DFT results

r2SCAN+U run on BiNiO3 in R3 finished: maximum local moment m_max = 1.67 μ_B, magnetization = 0.00 T, energy of the lowest non-ferromagnetic order relative to the ferromagnetic state = -51 meV per magnetic atom; vs experiment: BiNiO3 (P-1): ordered moment 1.76 μB (for Ni, 5 K, neutron powder diffraction)
r2SCAN+U run on triclinic Cr2NiO7 in P-1 (remark: the magnetic order is undecided) finished: maximum local moment m_max = 1.67 μ_B, magnetization = 0.00 T, energy of the lowest non-ferromagnetic order relative to the ferromagnetic state = 0.0 meV per magnetic atom
r2SCAN+U run on monoclinic V2TiCr2O10 in P2_1/c finished: maximum local moment m_max = 2.41 μ_B, magnetization = 0.21 T, energy of the lowest non-ferromagnetic order relative to the ferromagnetic state = -4 meV per magnetic atom
r2SCAN+U run on monoclinic W2Fe4O9 in C2/c finished: maximum local moment m_max = 3.35 μ_B, magnetization = 0.00 T, energy of the lowest non-ferromagnetic order relative to the ferromagnetic state = -45.3 meV per magnetic atom
r2SCAN+U+rVV10 run on monoclinic CoSr3Sb2O9 in C2/m finished: maximum local moment m_max = 2.59 μ_B, magnetization = 0.00 T, energy of the lowest non-ferromagnetic order relative to the ferromagnetic state = -12 meV per magnetic atom
r²SCAN run on rhombohedral Cu2Ni15Y2 in R-3m finished: maximum local moment m_max = 0.57 μ_B, magnetization = 0.34 T, abs(P(E_F)) = 71 %, energy of the lowest non-ferromagnetic order relative to the ferromagnetic state = 27 meV per magnetic atom
r2SCAN+rVV10 run on CrFe3As3 in Cc (remark: the magnetic order is undecided) finished: maximum local moment m_max = 2.71 μ_B, magnetization = 0.00 T, abs(P(E_F)) = 0.00 %
r2SCAN+U run on orthorhombic V2Nb2TiO6 in Cmcm finished: maximum local moment m_max = 2.19 μ_B, magnetization = 0.00 T, energy of the lowest non-ferromagnetic order relative to the ferromagnetic state = -201 meV per magnetic atom